Calculations on Sr2MnZrSe5 (Cmc21) with r²SCAN+rVV10 yield an electrons per atom (filled shells, Mn 3d) of 5.4, a band centre from the valence band top (filled shells, Mn 3d) of -2.46 eV, an electrons per atom (filled shells, Zr 4d) of 2.6, an electrons per atom (filled shells, Se 4p) of 5.0 and a band centre from the valence band top (filled shells, Se 4p) of -2.27 eV.

Calculations on hexagonal Zr2Hf (No. 191) with TM yield a volume of 22 Å³/atom.

With r²SCAN with HSE06 band edges, we obtain for interstitial H in La2WO6 (Pmn21) a zero phonon line (hole capture at charge 0) of 3.50 eV, a relaxation energy (hole capture at charge 0) of 0.97 eV, a mean phonon energy (hole capture at charge 0) of 73 meV, a lower bound on the Huang Rhys factor (hole capture at charge 0) of 13.2, a classical barrier to nonradiative capture (hole capture at charge 0) of 1.66 eV and an emission peak if radiative (hole capture at charge 0) of 2.53 eV.

Calculations on monoclinic In3AgLa3 (No. 12) with r2SCAN yield a states at the Fermi level of 0.61 per eV per atom.

Calculations on tetragonal SnIn2Mg (No. 123) with r2SCAN yield a unscreened plasma energy of free electrons of 9.08 eV, a least unscreened plasma energy over polarisations of 8.69 eV, a lowest plasmon of 11.77 eV, a plasmonic quality −ε1/ε2 at 633 nm of 1.5, a sunlight absorbed by an opaque piece of 13 % and a daylight through a 10 nm film of 13 %.

With r2SCAN, we obtain for the (100) surface of NaUP3O11 (P21/c) (ending in 2 O over O, from the bulk band edges) a surface electron affinity of 4.6 eV.

With r2SCAN, we obtain for Ti5Ga2Te2 (Cmce) a net moment of 0.0 μB/atom.

Calculations on MgGeO3 (Pbca) with rigid-ion Morse (force field) yield a volume of 12 Å³/atom. Experimentally, MgGeO3 (C2/c) has a volume of 10.88 Å³/atom (293 K, diffraction).

With r²SCAN+rVV10, we obtain for Cd3Pt(OH)6F2 (C2/m) a volume of 12 Å³/atom.

With r²SCAN with HSE06 band edges, we obtain for F_{S} in chalcopyrite CuBS2 a transition level above valence band (+1/0) of 1.74 eV, a transition level below conduction band (+1/0) of 1.03 eV, a transition level above valence band (0/-1) of 2.18 eV and a transition level below conduction band (0/-1) of 0.59 eV.

Calculations on triclinic C10H10Br4Cl2N2O2U (No. 2) with r²SCAN+rVV10 yield an electrons per atom (filled shells, Br 4p) of 5.4, a band centre from the valence band top (filled shells, Br 4p) of -0.68 eV, an electrons per atom (filled shells, Cl 3p) of 5.0 and a band centre from the valence band top (filled shells, Cl 3p) of -2.88 eV.

With r2SCAN, we obtain for orthorhombic W6V5Ta (No. 71) an interband ε2 (3 eV) of 20 and an interband ε2 (5 eV) of 23.

Calculations on AgCd2InS4 (I-42m) with r2SCAN yield a refractive indices for light polarised (across c) of 2.451 and a refractive indices for light polarised (along c) of 2.438.

With r2SCAN, we obtain for tetragonal Zn8Ni4La (No. 139) a field gradient Vzz (La) of 11.2 ×10²¹ V/m², a field gradient's asymmetry (La) of 0.00, a quadrupole coupling size (La) of 56.0 MHz, a highest NQR line (La) of 12.0 MHz, a field gradient Vzz (Ni) of -3.23 ×10²¹ V/m² and a field gradient's asymmetry (Ni) of 0.09.

Calculations on tetragonal ZrHf2Mg (No. 99) with r2SCAN yield a states at the Fermi level per eV per atom of its element (Hf 5d) of 0.81 and a states at the Fermi level per eV per atom of its element (Zr 4d) of 1.31.

With r2SCAN, we obtain for K2NiF4-type Rb2ZnF4 (I4/mmm) a gap slope with pressure of 31.1 meV/GPa, a computed gap slope with log volume of -1.44 eV, a computed least direct gap slope with log volume of -3.60 eV and a hydrostatic bulk modulus of 46.5 GPa.